Simulation summary

r2SCAN meta-GGA gives CuSnF$_6$ (copper tin fluoride) in C2/c, No. 15 an elastic stiffness constant C$_{44}$ of 24.9 GPa, an elastic stiffness constant C$_{55}$ of 42.0 GPa, an elastic stiffness constant C$_{66}$ of 20.5 GPa, an elastic stiffness constant C$_{15}$ of 4.6 GPa, an elastic stiffness constant C$_{25}$ of 6.5 GPa and an elastic stiffness constant C$_{35}$ of 18.1 GPa. r²SCANh gives SrBi$_2$Ta$_2$O$_9$ (strontium bismuth tantalum oxide) in I4/mmm, No. 139 a heat of formation of -2.6 eV per atom. DFT (PBEsol) gives NiRh2Ga3 in P4/mmm an elastic stiffness c33 of 234.6 GPa, an elastic stiffness c44 of 81.54 GPa, an isotropically averaged Drude plasma energy of 4.931 eV, a free-carrier plasma energy in the ab plane of 5.243 eV, a c-axis Drude plasma frequency of 4.237 eV and a direction-averaged ρλ of 11.89 10⁻¹⁶ Ω m². HSE06 hybrid DFT predicts that CoP$_2$O$_6$ in C2/c, No. 15 has a computed energy band gap of 4.9 eV. r²SCAN+U predicts that CrSnO(BO$_3$) in Pnma, No. 62 has an rms atomic displacement of chromium per Cartesian direction at 298 K of 0.061 Å, an rms atomic displacement of tin per Cartesian direction at 298 K of 0.077 Å, an rms atomic displacement of boron per Cartesian direction at 298 K of 0.072 Å and an rms atomic displacement of oxygen per Cartesian direction at 298 K of 0.079 Å. EAM (force field) gives Ti$_2$TaAl$_3$ intermetallic in Pmmm, No. 47 (remark: doubtful: it relaxed to a cell whose proportions differ from the given one's by over 8%) a lowest zone-center optical phonon frequency (negative if imaginary) of -62.84 cm⁻¹. r2SCAN meta-GGA gives TiTa3Nb3 in P21/m a nearest-neighbour spacing d(Nb–Nb) of 2.80 Å, a NN Ta–Nb separation of 2.82 Å, a nearest-neighbour spacing d(Ta–Ta) of 2.82 Å and a NN Ti–Nb separation of 2.83 Å. r2SCAN meta-GGA gives wurtzite ZnSe in P6$_3$mc, No. 186 (uniaxial strain ε = +1% along [1$\bar{1}$00]) an average volume per atom of 23 Å³ per atom. In experiments on unstrained ZnSe (P63mc), the volume is 22.39 Å³/atom (diffraction). r²SCAN+rVV10 gives KGeI$_2$Cl in P2$_1$/m, No. 11 a heat of formation of -1.0 eV per atom. r²SCAN with HSE06 band edges predicts that the crystalline TiC–a-HfO$_2$ interface, with 4.5 interfacial O atoms per nm² (remark: a learned potential made the glass; doubtful) has a φ$_{Bp}$ of 4.431 eV. SG4 predicts that Rb$_2$TiCl$_6$ (rubidium titanium chloride) in R$\bar{3}$, No. 148 (keeping the Rb$_2$ZrCl$_6$ lattice) has an average ε$_∞$ of 3.150, a long-wavelength refractive index n$_∞$ averaged over polarisation directions of 1.775 and an optical anisotropy Δn (n$_e$ − n$_o$) of 0.001. r2SCAN meta-GGA gives Ti$_2$Ge (titanium germanide) in I4/mcm, No. 140 a compression modulus of 139 GPa. r²SCAN+rVV10 with HSE06 band edges gives α-ZrI2 in P21/m a p-type doping limit above the VBM of -0.73 eV and an n-type doping limit below the CBM of -0.60 eV. r2SCAN meta-GGA predicts that Ca2AlNbO6 in P21/c has an average linear thermal expansion coefficient at 100 K of 3.2 ×10⁻⁶ K⁻¹, an average linear thermal expansion coefficient at 200 K of 6.7 ×10⁻⁶ K⁻¹, an average linear thermal expansion coefficient at 300 K of 8.4 ×10⁻⁶ K⁻¹, an average linear thermal expansion coefficient at 400 K of 9.3 ×10⁻⁶ K⁻¹, an average linear thermal expansion coefficient at 500 K of 9.8 ×10⁻⁶ K⁻¹ and an average linear thermal expansion coefficient at 700 K of 10.3 ×10⁻⁶ K⁻¹. r2SCAN meta-GGA gives Nd3NiGa10 in Pmmm a product of resistivity and electron mean free path along the least favourable axis of 68.8 ×10⁻¹⁶ Ω m². Boltzmann equation in the hybrid HSE06 predicts that orthorhombic ZnGeN2 in Pna21 has a relative coherence contribution to the lattice thermal conductivity at 300 K (BTE, HSE06) of 0.34 %, a max-to-min anisotropy ratio of the phonon thermal conductivity at 300 K from HSE06 BTE calculations of 1.08, a κ$_L$ along the lowest-κ direction at 300 K (HSE06, BTE) of 61.46 W m⁻¹ K⁻¹, a HSE06 average phonon linewidth-to-frequency ratio at 300 K of 0.7 % and an average lattice thermal conductivity at 300 K from the Boltzmann transport equation (HSE06) of 63.77 W m⁻¹ K⁻¹. PBEsol+SOC predicts that Sr$_2$RhCoN (strontium rhodium cobalt nitride) in P4/mmm, No. 123 has a net spin moment of 0.3 Bohr magnetons per atom. r2SCAN meta-GGA predicts that Mg$_{15}$Hf intermetallic in P$\bar{6}$m2, No. 187 has an optical dielectric constant (real part, 633 nm) of -25 and an imaginary part of the dielectric constant at a wavelength of 633 nm of 17. r2SCAN meta-GGA predicts that Na$_2$CmF$_6$ in P$\bar{3}$, No. 147 has a hole effective mass m$_h$* in the (001) plane of 9.3 m₀ and a m$_h$* (∥ c) of 7.8 m₀. r²SCAN+rVV10 gives cubic HfB$_{12}$ (100) grown on cubic PtAl (100) a work of separation of 2.56 J/m2, a shortest interfacial contact distance of 2.14 Å and a contact potential difference Φ(film) − Φ(substrate) of -0.38 eV. r2SCAN meta-GGA gives Sc5Sn4 in P63/mcm a NN Sc–Sn separation of 2.85 Å and a nearest-neighbour spacing d(Sc–Sc) of 3.08 Å. r2SCAN meta-GGA gives Lu$_5$Sn$_3$O (lutetium tin oxide) in P6$_3$/mcm, No. 193 an unscreened free-electron (Drude) plasma energy of 2.00 eV, a smallest eigenvalue of the unscreened plasma frequency tensor of 1.86 eV, a lowest plasmon energy of 14.65 eV, an absorptance averaged over the solar spectrum in the opaque limit of 53 %, a T$_{vis}$ of a 10 nm film of 26 % and a hyperbolic window width of 0.00 eV. HSE06 with spin–orbit coupling predicts that conduction electrons in Sc$_2$O$_2$(SeO$_3$) in P2$_1$/c, No. 14 has a maximum power factor per unit relaxation time (PF/τ) at 300 K of 5.9 ×10¹⁰ W/(m K² s), a maximum power factor per unit relaxation time (PF/τ) at 600 K of 11 ×10¹⁰ W/(m K² s) and a maximum power factor per unit relaxation time (PF/τ) at 900 K of 13 ×10¹⁰ W/(m K² s). r2SCAN meta-GGA gives Ti$_6$RhSe$_2$ (titanium rhodium selenide) in P$\bar{6}$2m, No. 189 an unscreened free-electron (Drude) plasma energy of 3.11 eV, a smallest eigenvalue of the unscreened plasma frequency tensor of 1.97 eV, a lowest plasmon energy of 10.85 eV, a −ε′/ε″ (633 nm) of 0.18, an absorptance averaged over the solar spectrum in the opaque limit of 39 % and a T$_{vis}$ of a 10 nm film of 21 %. PBE0 predicts that Ga on Zn's site next to a vacancy of Zn in InGaZnO4 in P2/m (an ordered alloy) has a binding energy (> 0 is attractive) for $\mathrm{Ga_{Zn}}^{+}$ + $\mathrm{V_{Zn}}^{2-}$ ⇌ ($\mathrm{Ga_{Zn}}$-$\mathrm{V_{Zn}}$)$^{-}$ of 0.89 eV. r2SCAN meta-GGA predicts that CuCoCr$_4$S$_8$ (copper cobalt chromium sulfide) in F$\bar{4}$3m, No. 216 has a plasma frequency ω$_p$ of 1.55 eV, a √⟨v_F²⟩ of 1.76 ×10⁵ m/s, a resistivity–mean free path product (ρλ) of 40.5 ×10⁻¹⁶ Ω m² and a current spin polarization of 17 %. r2SCAN meta-GGA gives La3ONSe2 in C2/m (at 600 K) a lattice thermal conductivity along the a axis within a single 100 nm grain of 1.0 W m⁻¹ K⁻¹, a κ$_L$ along b in a single 100 nm grain of 1.6 W m⁻¹ K⁻¹ and a c-axis κ$_{ph}$ within one 100 nm crystallite of 0.75 W m⁻¹ K⁻¹. r²SCAN+U predicts that Mn3Ti(PO4)4 in Pm has an electron DOS effective mass of 1.3 m₀, a N$_c$ at 300 K of 3.9e+19 cm⁻³, a spacing of the two lowest conduction bands in the spin channel of the CBM of 1.25 eV, an energy offset to the CBM of the other spin channel of 0.28 eV, a hole effective mass m$_p$* of 3.6 m₀ and a hole DOS effective mass of 2.5 m₀. HSE06 with spin–orbit coupling gives p-type conduction in SrLa$_2$O$_4$ (strontium lanthanum oxide) in Fd$\bar{3}$m, No. 227 a thermopower at 900 K for a doping level of 1e+18 cm⁻³ of 888 uV/K, a thermopower at 900 K for a doping level of 1e+19 cm⁻³ of 689 uV/K, a thermopower at 900 K for a doping level of 1e+20 cm⁻³ of 491 uV/K and a thermopower at 900 K for a doping level of 1e+21 cm⁻³ of 293 uV/K. r²SCAN+rVV10 predicts that NaTlCdCl$_4$ (sodium thallium cadmium chloride) in P2$_1$/m, No. 11 has an occupied Cl 3p band centre relative to the VBM of -1.56 eV. r2SCAN meta-GGA predicts that Na$_2$Pd$_3$O$_4$ (sodium palladium oxide) in Immm, No. 71 has an abs(C$_Q$) for O of 4.28 MHz and an O NQR frequency ν$_{NQR}$ (highest line) of 1.27 MHz. r2SCAN meta-GGA predicts that Zr$_3$Nb$_2$Sn$_2$Si (zirconium niobium tin silicide) in Ima2, No. 46 has a shear modulus G of 70 GPa and a modulus of elasticity of 179 GPa.